Calculations on Y2ScVO6 (R3) with r2SCAN+U yield a Neel temperature of 0.86 K, a mean field temperature of 1.4 K, a Curie Weiss temperature of -0.98 K, a magnon bandwidth of 0.68 meV, a fastest magnon speed of 0.27 km/s and a slowest magnon speed of 0.13 km/s.
With r2SCAN+U, we obtain for BiCoO(AsO4) (P-1, No. 2) a Neel temperature of 11 K, a mean field temperature of 17 K, a Curie Weiss temperature of -16 K, a magnon bandwidth of 3.1 meV, a fastest magnon speed of 2.0 km/s and a slowest magnon speed of 0.50 km/s.
With r2SCAN+U, we obtain for double perovskite Ba2NiMoO6 a Neel temperature of 37 K, a mean field temperature of 51 K, a Curie Weiss temperature of -60 K, a magnon bandwidth of 14 meV and a fastest magnon speed of 10 km/s. As measured, Ba2NiMoO6 (Fm-3m) has a Néel temperature of 64.3 K (for Ni, of the Ni moments, by neutron diffraction, on a powder).
With r2SCAN+U, we obtain for Li3Fe2(PO4)2F2 (P-1, No. 2) a Neel temperature of 25 K, a mean field temperature of 40 K, a Curie Weiss temperature of -48 K, a magnon bandwidth of 5.6 meV, a fastest magnon speed of 3.1 km/s and a slowest magnon speed of 0.61 km/s.